First-principles data

DFT (PBEsol) gives 3C-carborundum in F-43m (uniaxially strained by +2.4% along [001], zero transverse strain) a static dielectric constant of 10.5. Measurements on unstrained SiC (3C, F-43m) find a static permittivity of 10. r2SCAN meta-GGA predicts that EuNi₃Cu₂ in P6/mmm has a largest atomic moment of 6.63 μB, a magnetisation of 0.85 T, a size of the spin polarisation at Fermi level of 74 % and a lead of parallel spins over the best other order of 28 meV per magnetic atom. r2SCAN+rVV10 predicts that rubidium fluoroborate in I4₁/amd has a formation energy of -3.28 eV/atom. Measurements on RbBF4 (Pnma) find a formation enthalpy of -1880 kJ/mol. vdW-DF2 predicts that cubic Laves phase CaIr₂ has a calculated band gap of 0.00 eV. Measurements on CaIr2 (Fd-3m) find a band gap of 0 eV (a metal, no gap). DFT (PBEsol) predicts that AlB2-type ScB2 in P6/mmm has a resistivity from phonons at 300 K (in the basal plane) of 7.455 μΩ cm, a resistivity from phonons at 300 K (along c) of 8.711 μΩ cm, an electron-phonon coupling constant λ of 0.303 and an electrons' mean free path at 300 K of 13.82 nm. Measurements on it find a resistivity of 55 μΩ cm and a resistivity of 15 μΩ cm (295 K). r2SCAN meta-GGA predicts that tychite (Na₆Mg₂(CO₃)₄(SO₄)) has a magnetic moment of 0.00 μB/atom. HSE06 hybrid DFT gives Bi2GaTe3Cl3 in P31m a calculated least direct gap of 2.36 eV and a calculated band gap with spin-orbit coupling of 1.47 eV. r2SCAN meta-GGA gives La₅Al in P-62m (remark: the magnetic order is undecided) a magnetic moment of 0.00 μB/atom. r2SCAN meta-GGA gives Ba₂Y₂Co₄O₁₁ in P4/mmm a density of 6.33 g/cm³, an energy above competing phases of 102 meV/atom, a cohesive energy of 5.56 eV/atom and a states at Fermi level of 0.11 per eV per atom. r2SCAN meta-GGA predicts that Tl₂CaF₄ in I4/mmm has a magnetic moment of 0.00 μB/atom. r2SCAN meta-GGA predicts that Eu₃SiO in Pm-3m has a calculated band gap of 0.00 eV. DFT (PBE) predicts that Au₂HfIn(111) in Fm-3m has a surface energy of 0.84 J/m2. optB86b-vdW predicts that KLa₅Bi₄Te₂ in P-3m1 has a volume of 36.7 Å³/atom. vdW-DF3-opt2 predicts that alpha-zirconium(II) iodide has a volume of 31.5 Å³/atom. When ZrI2 (P21/m) is measured, the volume is 31.61 Å³/atom (diffraction). PW91 predicts that MgZnO2 in P-4m2 (+1.6% biaxial strain in the (100) plane) has a hole mass (harmonic mean over directions) of 0.766 m_e, an energy relative to the unstrained cell of 3.931 meV/atom and a mean in-plane stress, positive in tension of 3.069 GPa. DFT (PBE) predicts that antiperovskite Ti₃AlN (+1.5% [110] uniaxial strain) has a lowest optical phonon at the zone centre (negative if imaginary) of 119.2 cm⁻¹.